{"formula": "UO3 (Pm-3m, 4 atoms per cell, diffraction)", "source": "measured", "volume of the conventional unit cell [Å³]": 72.25}
{"formula": "VAlNi2 (Fm-3m, 16 atoms per cell)", "source": "measured", "volume of the conventional unit cell [Å³]": 195.1}
{"formula": "Cr2CuO4 (spinel, Fd-3m, Z = 8)", "source": "measured", "volume of the conventional unit cell [Å³]": 582.2}
{"formula": "ZrS2 (CdI2 type, P-3m1, 3 atoms per cell)", "source": "measured", "volume of the conventional unit cell [Å³]": 66.76}
{"formula": "La21Fe8Bi7C12 (Fm-3m, 192 atoms per cell, 293 K, diffraction)", "source": "measured", "volume of the conventional unit cell [Å³]": 4481}
{"formula": "GdIn3 (Pm-3m, 4 atoms per cell, single crystal, 295 K, X-ray diffraction)", "source": "measured", "volume of the conventional unit cell [Å³]": 97.76}
{"formula": "As2O3 (arsenolite, Fd-3m, 80 atoms per cell)", "source": "measured", "volume of the conventional unit cell [Å³]": 1353}
{"formula": "MgGeO3 (R-3, hexagonal axes, Z = 6, diffraction)", "source": "measured", "volume of the conventional unit cell [Å³]": 290.2}